We ran DFT-r2SCAN on bcc W and found that its volume is 15.9 A^3/atom. In the lab, W (Im-3m) shows a volume of 15.85 Å³/atom (diffraction).
When ordered In0.5Al1.5NP [Cm] is calculated with HSEsol, the volume is 15.5 A^3/atom.